{"compound": "NiGaF6", "space_group": "R-3", "method": "r2SCAN+U", "bulk modulus K [GPa]": 46}
{"compound": "YSc2Ni", "space_group": "Immm", "method": "r2SCAN meta-GGA", "R(450 nm) [%]": 48, "R(550 nm) [%]": 46, "R(633 nm) [%]": 48, "R(650 nm) [%]": 49}
{"compound": "Cu3Si", "space_group": "Pmmm", "method": "r2SCAN meta-GGA", "elastic tensor component C11 [GPa]": 225, "elastic tensor component C12 [GPa]": 132, "elastic tensor component C13 [GPa]": 92.4, "elastic tensor component C22 [GPa]": 207, "elastic tensor component C23 [GPa]": 124, "elastic tensor component C33 [GPa]": 290}
{"compound": "anti-Ruddlesden–Popper Ca4As2O", "space_group": "I4/mmm", "system": "(103) surface, ending in half a plane of Ca over As", "method": "r2SCAN meta-GGA", "computed surface band gap [eV]": 1.00}
{"compound": "Ca2Ag3AsO6", "space_group": "C2/m", "method": "r2SCAN + spin-orbit coupling", "thermoelectric power of the undoped crystal at 900 K [μV K⁻¹]": -468}
{"compound": "Pt2Te3", "space_group": "R-3m", "method": "HSE12s", "computed E_g [eV]": 0.0}
{"compound": "Zr2N2Se", "space_group": "P-3m1", "method": "r2SCAN meta-GGA", "average Bader volume per Zr atom [Å3]": 11.6, "average Bader volume per N atom [Å3]": 13.6, "average Bader volume per Se atom [Å3]": 26.4}
{"compound": "Ta3NbSn", "space_group": "P4/nmm", "method": "r2SCAN meta-GGA", "E_f [eV/atom]": 0.0}
{"compound": "K2AgIn3Se6", "space_group": "C2/c", "method": "revPBE", "average volume per atom [Å^3/atom]": 33, "expt.": "volume 29.69 Å³/atom (293 K, diffraction)"}
{"compound": "MgMn5Cr(PO4)6", "space_group": "P1", "method": "r2SCAN+U", "E_f [eV/atom]": -2.4}
{"compound": "MnSe2", "space_group": "P-3m1", "method": "HSE06 hybrid DFT", "total magnetic moment per atom [μ_B/atom]": 1.0, "expt.": "MnSe2 (P-3m1): saturation moment per atom 1.3 μB (monolayer, film, approximate, MBE-grown on GaSe-seeded GaAs)"}
{"compound": "InSn2S4", "space_group": "Cmmm", "method": "r2SCAN meta-GGA", "density [g/cm³]": 4.71, "energy above the convex hull of competing phases [meV atom⁻¹]": 58, "atomization energy per atom [eV/atom]": 3.49, "total DOS at the Fermi energy [per eV per atom]": 0.26}
{"compound": "Fe3O2F4", "space_group": "C2", "method": "HSE06 hybrid DFT", "largest magnitude of the magnetisation integrated over one Fe-centred atomic sphere [Bohr magnetons]": 3.99, "largest magnitude of the magnetisation integrated over one O-centred atomic sphere [Bohr magnetons]": 0.23}
{"compound": "C18H10Cl2", "space_group": "P-1", "system": "at 2 GPa", "method": "HSE06+D3(BJ)", "average volume per atom [Å^3/atom]": 9, "expt.": "C18H10Cl2 (P-1) at ambient pressure: volume 10.80 Å³/atom (293 K, diffraction)"}
{"compound": "NiPtTe2", "space_group": "R3m", "method": "r2SCAN+rVV10", "electric field gradient V_zz at Ni [×10²¹ V/m²]": -1.85, "Ni-site field-gradient asymmetry parameter": 0.00, "magnitude of the Ni quadrupole coupling constant [MHz]": 7.24, "position of the highest-frequency peak in the nickel NQR spectrum [MHz]": 3.62}
{"compound": "CaxSr1−xMoO4 (x = 0.75)", "space_group": "I41/a", "system": "random substitutional alloy", "method": "HSE06 hybrid DFT", "conduction band edge near k = (0.35, 0.54, 0) relative to the VBM [eV]": 5.31}
{"compound": "Sc6MoO12", "space_group": "R-3", "system": "electrons", "method": "r2SCAN + spin-orbit coupling", "remark": "The electrons are so heavy that they may hop rather than move in bands, which the calculation assumes", "thermoelectric power at 300 K and a carrier density of 1e+18 cm⁻³ [μV K⁻¹]": -746, "thermoelectric power at 300 K and a carrier density of 1e+19 cm⁻³ [μV K⁻¹]": -548, "thermoelectric power at 300 K and a carrier density of 1e+20 cm⁻³ [μV K⁻¹]": -349, "thermoelectric power at 300 K and a carrier density of 1e+21 cm⁻³ [μV K⁻¹]": -146}
{"compound": "c-BN(001)–ZrSi2 interface", "method": "r2SCAN with HSE06 band edges", "remark": "this method failed its lab check", "electron injection barrier [eV]": 3.04, "hole injection barrier [eV]": 2.74}
{"compound": "K2Cu", "space_group": "P6/mmm", "method": "AM05", "DOS near E_F (about ±0.2 eV) [states/eV per atom]": 0.355, "mean magnitude of the group velocity on the Fermi surface [10⁵ m/s]": 6.897, "elastic stiffness constant C11 [GPa]": 17.08, "elastic stiffness constant C12 [GPa]": 18.37, "elastic stiffness constant C13 [GPa]": 2.60, "elastic stiffness constant C33 [GPa]": 27.75}
{"compound": "CsLaFeZr6Cl18", "space_group": "P-31c", "method": "r2SCAN+rVV10", "band gap pressure coefficient [meV/GPa]": -8.4, "computed dE_g/d ln V [eV]": 0.18, "computed slope of the minimum direct gap vs. ln(V/V_0) [eV]": 0.16, "bulk modulus [GPa]": 21.4}
{"compound": "Ti2Ge5C7", "space_group": "R3m", "system": "biaxially strained by -1.2% in the (0001) plane", "method": "r2SCAN meta-GGA", "lowest q = 0 optical phonon frequency ν_opt (minus sign if imaginary) [cm-1]": 53.27, "mean electronic dielectric constant ε_∞": 10.01, "static refractive index n(0) averaged over directions": 3.163}
{"compound": "Cr(BF4)2", "space_group": "C2/c", "system": "(1 1 -1) slab, outermost layer F, subsurface B", "method": "r2SCAN+U", "surface relaxation Δz of the outer F atoms (relative to the slab center, outward positive) [Å]": 0.01}
{"compound": "Ca2IrSb2", "space_group": "C2/m", "system": "193Ir Mössbauer spectrum", "method": "r2SCAN+rVV10", "Ir Mössbauer isomer shift with respect to iridium metal [mm/s]": -0.32}
{"compound": "MgNiRh2", "space_group": "P4/mmm", "method": "r2SCAN meta-GGA", "electric field gradient V_zz at Mg [×10²¹ V/m²]": -0.27, "Mg-site field-gradient asymmetry parameter": 0.00, "magnitude of the Mg quadrupole coupling constant [MHz]": 1.32, "position of the highest-frequency peak in the magnesium NQR spectrum [MHz]": 0.397, "electric field gradient V_zz at Ni [×10²¹ V/m²]": 1.52, "Ni-site field-gradient asymmetry parameter": 0.00}
{"compound": "BiZnF5", "space_group": "C2/c", "system": "valence-band holes", "method": "r2SCAN + spin-orbit coupling", "thermoelectric power at 600 K and a carrier density of 1e+18 cm⁻³ [μV K⁻¹]": 746, "thermoelectric power at 600 K and a carrier density of 1e+19 cm⁻³ [μV K⁻¹]": 548, "thermoelectric power at 600 K and a carrier density of 1e+20 cm⁻³ [μV K⁻¹]": 350, "thermoelectric power at 600 K and a carrier density of 1e+21 cm⁻³ [μV K⁻¹]": 154}
{"compound": "interface between a-Zr0.8Mg0.2O1.54N0.17 and GaN", "method": "r2SCAN with hybrid band edges", "remark": "a learned potential made the glass", "valence band offset (semiconductor relative to the insulator) [eV]": 0.615}
{"compound": "ZnIn2Se2S2", "space_group": "P1", "method": "r2SCAN+rVV10", "electric field gradient V_zz at Zn [×10²¹ V/m²]": -0.94, "Zn-site field-gradient asymmetry parameter": 0.64, "magnitude of the Zn quadrupole coupling constant [MHz]": 2.76, "position of the highest-frequency peak in the zinc NQR spectrum [MHz]": 0.776}
{"compound": "Zr2TiN3", "space_group": "Immm", "method": "MACE-MPA-0 (machine-learned potential)", "lowest q = 0 optical phonon frequency ν_opt (minus sign if imaginary) [cm-1]": 103.5}
{"compound": "SrScCoRuAg", "space_group": "P-1", "method": "r2SCAN meta-GGA", "density [g/cm³]": 6.12, "energy above the convex hull of competing phases [meV atom⁻¹]": 65, "atomization energy per atom [eV/atom]": 4.22, "total DOS at the Fermi energy [per eV per atom]": 0.60}
{"compound": "YRh2P2", "space_group": "P4/nmm", "method": "r2SCAN meta-GGA", "volume-normalized absorption cross section of a small nanosphere in water (400–700 nm) [μm²/μm³]": 15, "volume-normalized absorption cross section of a small nanosphere in water (700–1350 nm) [μm²/μm³]": 6.5}
{"compound": "SrZnInGe2", "space_group": "Imm2", "method": "HSE06 hybrid DFT", "average volume per atom [Å^3/atom]": 23}
{"compound": "FeNb2S6", "space_group": "C2/m", "method": "HSE06 hybrid DFT", "computed E_g [eV]": 0.0}